Computed values

r2SCAN+rVV10 run on tetragonal Nb₅Se₄(110) on top of bcc V(110) finished: work of separation = 2.67 J/m², shortest distance across = 2.49 Å, contact potential = -1.28 eV
r2SCAN run on SrAuAs (P6̄m2), lattice parameters set to SrAuP values finished: lowest optical phonon at the zone centre (negative if imaginary) = 49.16 cm⁻¹
HSE06 run on K₄CeTb₃S₈ (R3̄m) (remark: 4f levels left out) finished: calculated band gap = 2.81 eV
r2SCAN+rVV10 run on Al₂SeS₂(101) slab (I4₁md), outermost layer a half layer of Al, subsurface Se and, on the other side, outermost layer a half layer of Al, subsurface 3 S finished: mean surface energy = 0.71 J/m², mean tensile surface stress averaged over directions = -0.4 N/m
SCAN run on CrB-type ScSi (Cmcm) finished: energy of formation = -0.85 eV per atom
HSE06 run on Ca₅Bi₂O₂ (P4/mmm) finished: calculated band gap = 1.38 eV
PBEsol run on La2PAs (P4/mmm), neutral P interstitial, 32-atom cell finished: largest shift of a host atom = 0.383 Å
HISS run on GaAlSeS, two-dimensional crystal, two monolayers in the same orientation, selenium above sulfur finished: calculated band gap = 2.50 eV
r2SCAN run on Ti₁₃Nb₃ (Amm2) finished: magnetisation = 0.047 T, spin polarisation at Fermi level = 7 %
r2SCAN run on Mg₅PdAg₄ (P4/mmm) finished: reflectance (450 nm) = 75 %, reflectance (550 nm) = 72 %, reflectance (633 nm) = 73 %, reflectance (650 nm) = 75 %
r2SCAN run on KFeS₂ (C2/c) finished: nearest neighbours (Fe–S) = 2.23 Å, nearest neighbours (K–S) = 3.32 Å
mBEEF run on MgCdZn2O4 (P-42m) finished: energy of formation = -1.80 eV per atom
r2SCAN run on AgCu2SnF8 (C2/m) finished: site moments (Cu) = 0.43 μB
r2SCAN+rVV10 run on C₂H₈N₂S₂Zn₂ (Pbca) finished: distance to the next valence band = 0.00 eV
r2SCAN+rVV10 run on tetragonal SnO₂(100) on top of tetragonal Ba₂ZrO₄(001), fit 2 finished: work of separation = 0.467 J/m², shortest distance across = 2.77 Å, interface dipole = 1.74 eV
r2SCAN+rVV10 run on bcc Cr(100) on top of hexagonal BaAgP(101̄0) finished: shortest distance across = 2.37 Å, interface dipole = 0.43 eV
r2SCAN+rVV10 run on Sn16Te7O40 (P1) finished: volume = 14.0 Å³ per atom
HSE06 run on RbNaMnBr4 (P21/m) finished: calculated band gap = 4.62 eV
PET-OMat-S (machine-learned potential) run on Sr₄MgZn₃Ge₄ (C2/c) finished: energy of formation = -0.50 eV per atom
r2SCAN+U run on Ba₂InMoO₆ (R3̄m) finished: mean Bader charge (Ba) = 1.62 e, mean Bader charge (In) = 1.93 e, mean Bader charge (Mo) = 2.62 e, mean Bader charge (O) = -1.30 e
r2SCAN+U run on ZnNiFe4O8 (R3m) finished: effective density of valence states at 300 K = 6.3e+20 per cm³, distance to the next valence band of its spin = 0.00 eV, distance to the valence top of the other spin = 0.50 eV
r2SCAN run on Si, Fᵢ-Ge_Si associate finished: binding energy (positive if they attract) (Ge_Si(0) + F_i(+1) → Ge_Si–F_i(+1)) = -0.01 eV, binding energy (positive if they attract) (Ge_Si(0) + F_i(-1) → Ge_Si–F_i(-1)) = 0.07 eV
HSE06 run on Mo₀.₁₀₃W₀.₈₉₇S₂ (R3m), configurationally random alloy finished: gaps to the conduction edge at other points (near k = (0.33, 0.33, 0)) = 1.60 eV
r2SCAN+rVV10 run on LaSe₂Br₂ (P1̄) finished: distance to the next valence band = 0.18 eV
r2SCAN run on CaTcF₆ (P312) finished: energy of formation = -2.89 eV per atom
HSE06+D3 run on N (P4₂/mnm), under 3 GPa finished: calculated smallest direct gap = 8.807 eV [measured: N2 (Pa-3): optical gap 8.5 eV (film, 6 K, VUV absorption)]
r2SCAN run on Hf₂ZrVN₄ (Pmmm) finished: density = 10.22 g/cm³, mean distance to the nearest neighbour = 2.219 Å, lattice constant a = 3.194 Å, lattice constant b = 4.489 Å, lattice constant c = 6.289 Å, mean distance from the V site to its 6 nearest neighbours = 2.220 Å
r2SCAN run on NiPdAs (P-62m) finished: superconducting gap = 0.13 meV, London penetration depth = 60 nm, coherence length = 400 nm, Sommerfeld coefficient with phonon enhancement = 6.7 mJ/(K² mol of formula units), states of both spins at Fermi level = 0.63 per eV per atom, plasma energy = 4.0 eV
GLLB-SC run on MgTi2O5 (Cmcm) finished: calculated smallest direct gap = 4.963 eV [measured: band gap 3.4 eV (pseudobrookite)]
r2SCAN run on LaPd₂PtSi (P4mm) finished: electrons per atom (filled shells, La 5d) = 2.0, band centre from the Fermi level (filled shells, La 5d) = -3.28 eV, electrons per atom (filled shells, La 4f) = 0.2, band centre from the Fermi level (filled shells, La 4f) = -2.57 eV, electrons per atom (filled shells, Pd 4d) = 9.3, band centre from the Fermi level (filled shells, Pd 4d) = -3.48 eV
r2SCAN run on YTiSi (P4/nmm) finished: volume = 20.6 Å³ per atom
r2SCAN run on WPt₄ (I4/m) finished: bulk modulus = 297 GPa